Computed values

- Ti$_{3}$B$_{2}$ (space group P4/mbm, No. 127): DFT-r2SCAN (remark: without LO-TO splitting) highest zone-center phonon 733 cm-1
- Sn$_{2}$TeAt$_{2}$ (space group R$\bar{3}$m, No. 166): r²SCAN+rVV10 (remark: without LO-TO splitting) highest zone-center phonon 132 cm-1
- SrGaSb (space group Pnma, No. 62): DFT-PBEsol (remark: without LO-TO splitting) highest zone-center phonon 189 cm-1
- BaSnS$_{3}$ (space group C2/m, No. 12): DFT-r2SCAN (remark: without LO-TO splitting) highest zone-center phonon 347 cm-1
- LiSiBO$_{4}$ (space group I$\bar{4}$, No. 82): DFT-HSE06 (remark: without LO-TO splitting) highest zone-center phonon 1014 cm-1
- GeC$_{2}$P$_{4}$ (space group Pn$\bar{3}$m, No. 224): PET-OMat-S (machine-learned potential) (remark: without LO-TO splitting) highest zone-center phonon 1264 cm-1
- Sc2AuGa3 (space group P3m1): MACE-MPA-0 (machine-learned potential) (remark: without LO-TO splitting) highest zone-center phonon 227 cm-1
- delta-gallium selenide, +2% strain applied along the [1$\bar{1}$00] axis: r²SCAN+D3(BJ) (remark: without LO-TO splitting) highest zone-center phonon 307 cm-1 [measured: unstrained GaSe (ε, P-6m2): highest zone-centre phonon = 308.6 cm⁻¹ (298 K, A1' mode, Raman)]
- RbKAg$_{2}$Te$_{2}$ (space group P$\bar{3}$m1, No. 164): vdW-DF3-opt2 (remark: without LO-TO splitting) highest zone-center phonon 139 cm-1
- In$_{3}$Al$_{2}$P$_{3}$N$_{2}$ (space group R3m, No. 160): DFT-PBEsol (remark: without LO-TO splitting) highest zone-center phonon 674 cm-1
- Cu3N (space group Pm-3m), +0.8% biaxial strain in the (110) plane: DFT-r2SCAN (remark: without LO-TO splitting) highest zone-center phonon 674 cm-1 [measured: Cu3N (cubic anti-ReO3, Pm-3m): highest zone-centre phonon = 629.1 cm⁻¹ (film, FTIR reflectivity and transmissivity)]
- Hf$_{4}$Se$_{3}$S (space group C2, No. 5): DFT-PBEsol (remark: without LO-TO splitting) highest zone-center phonon 317 cm-1
- orthorhombic zirconium(IV) nitride: DFT-r2SCAN (remark: without LO-TO splitting) highest zone-center phonon 779 cm-1
- zinc gallate spinel, -1.5% strain applied along the [111] axis: r²SCAN+D3(BJ)-ATM (remark: without LO-TO splitting) highest zone-center phonon 722 cm-1 [measured: unstrained ZnGa2O4 (Fd-3m): highest zone-centre phonon = 706 cm⁻¹ (powder, Raman)]
- SrBON (space group P2$_{1}$/c, No. 14): DFT-r2SCAN (remark: without LO-TO splitting) highest zone-center phonon 1271 cm-1
- Ga$_{4}$AlP$_{5}$ (space group I$\bar{4}$m2, No. 119): DFT-r2SCAN (remark: without LO-TO splitting) highest zone-center phonon 464 cm-1
- Ti$_{6}$Al$_{3}$C$_{2}$N (space group Cm, No. 8), under biaxial strain of +2.4% in the (010) plane: MACE-MPA-0 (machine-learned potential) (remark: without LO-TO splitting) highest zone-center phonon 628 cm-1
- zinc oxide (space group P6$_{3}$mc, No. 186): DFT-r2SCAN (remark: without LO-TO splitting) highest zone-center phonon 564 cm-1
- Rb$_{2}$GeSi$_{3}$O$_{9}$ (space group P6$_{3}$/m, No. 176): DFT-r2SCAN (remark: without LO-TO splitting) highest zone-center phonon 1181 cm-1
- GeBi$_{2}$Te$_{4}$ (space group R$\bar{3}$m, No. 166), -0.5% strain applied along the [0001] axis: GFN1-xTB (tight binding) (remark: without LO-TO splitting) highest zone-center phonon 180 cm-1 [measured: unstrained GeBi2Te4 (R-3m): highest zone-centre phonon = 152 cm⁻¹ (single crystal, 300 K, Raman scattering)]
- V$_{5}$CuOs$_{4}$ (space group P4/mmm, No. 123): DFT-r2SCAN (remark: without LO-TO splitting) highest zone-center phonon 297 cm-1
- HfTe2S6 (space group C2/m): r²SCAN+rVV10 (remark: has imaginary modes; without LO-TO splitting) highest zone-center phonon 320 cm-1
- Pt$_{2}$CuAl$_{3}$ (space group P$\bar{3}$m1, No. 164): EAM (force field) (remark: without LO-TO splitting) highest zone-center phonon 263 cm-1
- Ba$_{3}$Ta$_{2}$MoO$_{9}$ (space group P$\bar{3}$m1, No. 164): r²SCAN+U (remark: without LO-TO splitting) highest zone-center phonon 733 cm-1